Computed values

Compound	Symmetry	Case	Theory	Volume [Å³ per atom]	lab value
NiTa3Nb2N6	P-6m2	-	r²SCAN	11.1	-
TaW5Mo2	Pbam	-	r²SCAN	16.1	-
Ni2V2O7	Fdd2	-	r2SCAN+U	12.8	Ni2V2O7 (P21/c): volume 11.33 Å³/atom (diffraction)
MgHg4In2Te8	I-4m2	-	r2SCAN+rVV10	34.6	-
Sr3Ca5Mn7TiO24	Cm	-	r2SCAN+U	10.7	-
Li2Tl2SiS6	Cc	-	PBEsol	22.1	-
CoF4	R-3m	-	r2SCAN+U	14.6	-
La2CuAu3	Fmmm	-	r²SCAN	23.5	-
FePt2Ni	P4/mmm	-0.5% biaxial strain in the (001) plane	EAM (force field)	12.7	-
Sc7Hg2B12	P-3m1	-	PBEsol	11.4	-
LaO	Cm	-	r2SCAN+rVV10	17.9	-
BaIrRhC2	I-4m2	-	r2SCAN-L	16.3	-
PdAuSb2	P-3m1	at 2 GPa	r²SCAN	21.8	-
SrCeN2	R-3m	-	r²SCAN	17.1	volume 17.00 Å³/atom (diffraction)
Fe2Ni5	C2/c	-	r²SCAN	10.9	-
PrSF	P4/nmm	-	HSE06	18.1	volume 18.06 Å³/atom (diffraction)